{"formula": "Sc5Cu4Al", "sg": "P4/mmm", "case": "+3% uniaxial strain along [100]", "xc": "SG4", "volume [Å³ per atom]": 17.3}
{"formula": "VNi3Si2", "sg": "P-6m2", "xc": "DFT-PBEsol", "volume [Å³ per atom]": 11.4}
{"formula": "CaYPt2", "sg": "P4/mmm", "case": "uniaxial strain ε = +1.5% along [001]", "xc": "MS0", "volume [Å³ per atom]": 21.3}
{"formula": "La5Ge3", "sg": "P63/mcm", "xc": "DFT (r2SCAN)", "volume [Å³ per atom]": 30.7}
{"formula": "WNi7", "sg": "Fm-3m", "case": "uniaxial strain ε = +2.4% along [111]", "xc": "MEAM (force field)", "volume [Å³ per atom]": 11.6}
{"formula": "Li2YLuSeS3", "sg": "Pm", "xc": "DFT-PBEsol", "volume [Å³ per atom]": 19.8}
{"formula": "BaSrS2", "sg": "P4/nmm", "xc": "r2SCAN+rVV10", "volume [Å³ per atom]": 30.1}
{"formula": "Fe2CoAl2Ga2", "sg": "Fmmm", "case": "-3% biaxial strain in the (001) plane", "xc": "DFT-PBEsol", "volume [Å³ per atom]": 12.4}
{"formula": "NbCo5", "sg": "F-43m", "case": "at 6 GPa", "xc": "DFT-PBEsol", "volume [Å³ per atom]": 11.2}
{"formula": "Ti2Ge", "sg": "I4/mcm", "xc": "DFT (r2SCAN)", "volume [Å³ per atom]": 16.1}
{"formula": "V6SiC4", "sg": "Cmcm", "xc": "DFT (r2SCAN)", "volume [Å³ per atom]": 10.2}
{"formula": "Mg3SeO6", "sg": "R-3", "xc": "DFT (r2SCAN)", "volume [Å³ per atom]": 10.2}
{"formula": "Y4CuBi", "sg": "P21/m", "xc": "DFT (r2SCAN)", "volume [Å³ per atom]": 28.4}
{"formula": "TiCr2", "sg": "Fd-3m", "xc": "revTPSS", "volume [Å³ per atom]": 12.9, "expt.": "TiCr2 (P63/mmc): volume 14.05 Å³/atom (diffraction)"}
{"formula": "Ag5Se2S", "sg": "Imm2", "xc": "DFT (r2SCAN)", "volume [Å³ per atom]": 21.9}
{"formula": "KAg3HfTe4", "sg": "P-43m", "xc": "PET-MAD-S 1.6 (machine-learned potential)", "volume [Å³ per atom]": 35.5}
{"formula": "W2Co3PtNi2", "sg": "Pmm2", "xc": "hybrid DFT (HSE06)", "volume [Å³ per atom]": 12.0}
{"formula": "InCuAl2O4", "sg": "P-6m2", "case": "uniaxial strain ε = -2.25% along [11-20]", "xc": "PET-MAD-S 1.6 (machine-learned potential)", "volume [Å³ per atom]": 10.7}
{"formula": "Ba2SrZn2", "sg": "P4/mbm", "xc": "DFT (r2SCAN)", "volume [Å³ per atom]": 38.8}
{"formula": "CrRh8", "sg": "I4/mmm", "xc": "r2SCAN+rVV10", "volume [Å³ per atom]": 13.3}
{"formula": "LaPt5", "sg": "P6/mmm", "xc": "WC", "volume [Å³ per atom]": 18.4, "expt.": "volume 18.42 Å³/atom (diffraction)"}
{"formula": "Hg4PbSe4Te", "sg": "Imm2", "xc": "DFT-PBEsol", "volume [Å³ per atom]": 31.8}
{"formula": "Cu2Sb-type MnAlGe", "sg": "P4/nmm", "case": "+1% uniaxial strain along [100]", "xc": "DFT (r2SCAN)", "remark": "doubtful", "volume [Å³ per atom]": 14.9, "expt.": "unstrained MnAlGe (P4/nmm): volume 15.15 Å³/atom (diffraction)"}
{"formula": "CsNaSe", "sg": "P4/nmm", "xc": "r2SCAN+rVV10", "volume [Å³ per atom]": 32.8, "expt.": "volume 33.56 Å³/atom (diffraction)"}
{"formula": "In2CO", "sg": "I-42d", "xc": "SevenNet-0 (machine-learned potential)", "volume [Å³ per atom]": 16.6}
{"formula": "Ca3SiN3H", "sg": "C2/c", "xc": "DFT (r2SCAN)", "volume [Å³ per atom]": 13.9}
{"formula": "Mo32TeS63", "sg": "P3m1", "xc": "r2SCAN+rVV10", "volume [Å³ per atom]": 18.2}
{"formula": "V2Cr2GaAl", "sg": "P3m1", "xc": "DFT (r2SCAN)", "volume [Å³ per atom]": 14.2}
{"formula": "CrB-type VB", "sg": "Cmcm", "case": "-1.2% biaxial strain in the (100) plane", "xc": "r2SCAN+D3(BJ)", "volume [Å³ per atom]": 8.7, "expt.": "unstrained VB (Cmcm): volume 9.16 Å³/atom (295 K, diffraction)"}
{"formula": "Fr3PtO4", "sg": "I4/mmm", "xc": "DFT (r2SCAN)", "volume [Å³ per atom]": 24.5}
{"formula": "FeIrAl2", "sg": "P4/mmm", "xc": "DFT (r2SCAN)", "volume [Å³ per atom]": 13.0}
{"formula": "CuAl3O6", "sg": "P-3m1", "xc": "DFT (r2SCAN)", "volume [Å³ per atom]": 9.2}